DFT results

Formula & Space group & Case & Functional & Theoretical energy gap [eV] & observed \\
\hline
CsAgBr2 (cesium silver bromide) & Cmcm & - & HSE & 3.3 & - \\
GaAlO3 (gallium aluminum oxide) & R3m & (0001) plane strained biaxially by +0.5% & r2SCAN+D3(BJ) & 2.6 & GaAlO3 (alloy, R-3c): band gap 6.45 eV (film, XPS energy-loss onset) \\
AgTe2I & P21/c & - & HSE & 1.7 & - \\
zinc-blende indium phosphide & F-43m & -1.5% [001] uniaxial strain & GGA-PBE & 0.4 & unstrained InP (sphalerite, F-43m): band gap 1.35 eV (at Γ) \\
ordered W0.25Mo0.75S2 & Pmm2 & - & mBJ & 1.0 & - \\
B1 sodium bromide & - & - & HSE06@PBE & 5.3 & band gap 7.1 eV \\
Rb3LuGe3O9 & P212121 & - & r²SCAN & 3.8 & - \\
ordered Rb0.5K0.5NbO3 & P4/mmm & +0.8% [001] uniaxial strain & GGA-PBE & 1.5 & - \\
Na4SnSe4 (sodium tin selenide) & P-421c & - & HSE & 2.5 & Na4SnSe4 (tetragonal): band gap 2.17 eV (single crystal) \\
(100)-oriented Pb4SnS4Se surface & I4mm & slab thickness = 8.5 Å & GGA-PBEsol & 1.2 & - \\
LiLuO2 (lithium lutetium oxide) & I41/amd & - & HSE & 5.9 & - \\
β-cristobalite SiO2 & I-42d & - & HSE06@PBE & 7.7 & SiO2 (phase not stated): band gap 9.2 eV \\
Hf2N2Po & P21/m & - & r2SCAN+rVV10 & 1.0 & - \\
RuCoIrSi6 (ruthenium cobalt iridium silicide) & P3m1 & - & r²SCAN & 0.0 & - \\
Na4Sn3S8 (sodium tin sulfide) & P-4 & - & HSE & 3.0 & - \\
NBBF (NaBe2(BO3)F2) & C2 & - & HSE & 7.9 & - \\
MgSe & P63mc & - & HSE06@PBE & 3.4 & MgSe (zinc blende, F-43m): band gap 4.05 eV (300 K) \\
Ti2ZnSn & Pmmm & (110) surface, 9.5 Å film & GGA-PBEsol & 0.0 & - \\
intermetallic RbW3 & Fm-3m & - & PW91 & 0.0 & - \\
SnMo3S3 (tin molybdenum sulfide) & P63/m & - & r2SCAN+rVV10 & 0.0 & - \\
CsLa2Cl5 (cesium lanthanum chloride) & I4/mcm & - & HSE06+D3 & 0.8 & - \\
CsRbTe3 (cesium rubidium telluride) & Cmc21 & - & HSE & 1.0 & - \\
Al2SiO2N2 & P2/m & - & r²SCAN & 4.1 & Al2SiO2N2 (beta-sialon, P63/m): band gap 5.0 eV (ceramic) \\
lithium hexafluorozirconate (Li2ZrF6) & P-31m & - & DD-r2SCANH with spin-orbit coupling & 12.7 & - \\